Computed values

Q: What does DFT (r2SCAN) give for SrRh3Si2 (Imma)?
A: The Rh–Si nearest-neighbor distance is 2.40 Å and the Sr–Rh nearest-neighbor distance is 3.18 Å.

Q: What does DFT (r2SCAN) give for Li3YbSb2 (P-3m1)?
A: The orbital-resolved DOS at EF for Yb 5d (eV⁻¹ per Yb atom) is 0.17, the orbital-resolved DOS at EF for Yb 4f (eV⁻¹ per Yb atom) is 2.97, the orbital-resolved DOS at EF for Sb 5s (eV⁻¹ per Sb atom) is 0.006 and the orbital-resolved DOS at EF for Sb 5p (eV⁻¹ per Sb atom) is 0.57.

Q: What does GFN1-xTB (tight binding) give for Ga4P2AsSb (I-4)?
A: The elastic stiffness constant C44 is 40.08 GPa, the largest normal-mode wavenumber at the simulation cell's Brillouin-zone center is 310.8 cm⁻¹, the Poisson's ratio (Voigt–Reuss–Hill average) is 0.288, the empirically estimated Vickers hardness is 4.699 GPa, the aggregate compressional wave velocity VP is 4.770 km/s and the shear sound speed (polycrystalline) is 2.601 km/s.

Q: What does DFT (r2SCAN) give for Sr2CuAg3 (Fmmm)?
A: The width of the hyperbolic region is 0.00 eV and the average interband ε₂ between 800 and 2500 nm is 17.

Q: What does DFT (r2SCAN) give for LaMgAgGa (F-43m)?
A: The D(EF) is 0.41 per eV per atom.

Q: What does DFT (PBEsol) give for Y8Fe (P-62m)?
A: The magnetization M is 0.1 μB per atom.

Task: estimate the r2SCAN+SOC result for CaTiO3 (R-3).
Answer: r2SCAN gap with SOC 4.15 eV
Experimentally, CaTiO3 (Pnma) has a band gap of 3.2 eV (powder, 295 K, UV-vis absorption).

Task: estimate the DFT (r2SCAN) result for NiRh6Pt (P4/mmm).
Answer: saturation magnetization 0.44 T and P(EF) -3 %

Q: What does r2SCAN+rVV10 give for ordered BaSe1.5S0.5 (P1)?
A: The mean Ba on-site force constant is 71 N/m, the mean Se on-site force constant is 91 N/m and the mean S on-site force constant is 89 N/m.

Task: estimate the r2SCAN with HSE06 band edges result for Mg on Al's site in ZnAl2S4 (Fd-3m) (remark: further charges may be stable).
Answer: (0/1-) defect level above the top of the valence band 0.43 eV and (0/1-) defect level below the bottom of the conduction band 3.00 eV

Q: What does DFT (r2SCAN) give for KNaEuTaO5 (P4/nmm)?
A: The compression modulus is 83 GPa.

Task: estimate the PET-OMAD-S (machine-learned potential) result for ordered CaS0.25Se0.75 (P4/mmm).
Answer: formation energy per atom -2.1 eV per atom

Task: estimate the DFT (r2SCAN) result for Ti8MoBi2 (C2/m).
Answer: largest magnetic moment from the spin density integrated over an atomic sphere 1.01 μB

Q: What does DFT (r2SCAN) give for AgHg2AlSe4 (I-42m)?
A: The electronic part of the relative permittivity at the r²SCAN level is 9.06.

Q: What does DFT (r2SCAN) give for half-Heusler MgNiSb (F-43m)?
A: The V/N is 18 Å³ per atom.

Task: estimate the DFT (r2SCAN) result for Ba2AgIn2 (C2/m).
Answer: D(EF) 0.55 per eV per atom

Q: What does HSE06 with independent particles give for Ca2SnSe4 (Cmmm) (wavelength: 589)?
A: The HSE06 high-frequency dielectric constant in the independent-particle approximation is 6.00.

Q: What does r2SCAN with HSE06 band edges give for a Ge antisite on the Al site (Ge_{Al}) in TlAlGeS3 (P21/m) (remark: further charges may be stable)?
A: The FWHM at 300 K of the luminescence from electron capture by a centre of charge +1 is 0.36 eV.

Task: estimate the DFT (PBEsol) result for Ga2Al5InN8 (Pm).
Answer: average high-frequency dielectric constant 5.218 and orientationally averaged refractive index in the long-wavelength limit 2.284

Q: What does DFT (r2SCAN) give for VCoP (Pnma)?
A: The D(EF) is 0.074 per eV per atom.

Task: estimate the r2SCAN+rVV10 result for LaCeAg2Sb4 (P4mm).
Answer: D(EF) with spin-orbit interaction 0.38 per eV per atom

Task: estimate the r2SCAN+rVV10 result for glassy In18Ge14Se68 (remark: a learned potential made the glass).
Answer: gravimetric density 4.775 g/cc, elastic modulus 21.381 GPa, average coordination number Z 2.983, avg. bond length 2.540 Å and ΔE_form -0.323 eV per atom

Q: What does r2SCAN+rVV10 give for vacancy-ordered double perovskite Cs2TeCl6 (Fm-3m)?
A: The electric field gradient (EFG) Vzz at cesium nuclei is 0.00 ×10²¹ V/m², the electric field gradient (EFG) Vzz at tellurium nuclei is 0.00 ×10²¹ V/m², the electric field gradient (EFG) Vzz at chlorine nuclei is 15.8 ×10²¹ V/m², the Cl-site field-gradient asymmetry parameter is 0.00, the absolute value of eQV_zz/h at the chlorine nucleus is 31.1 MHz and the highest ν_NQR(Cl) is 15.6 MHz.

Q: What does HSE06+SOC give for electron carriers in scheelite-type LiBiF4?
A: The maximum S²σ/τ at 300 K is 16 ×10¹⁰ W/(m K² s), the maximum S²σ/τ at 600 K is 17 ×10¹⁰ W/(m K² s) and the maximum S²σ/τ at 900 K is 16 ×10¹⁰ W/(m K² s).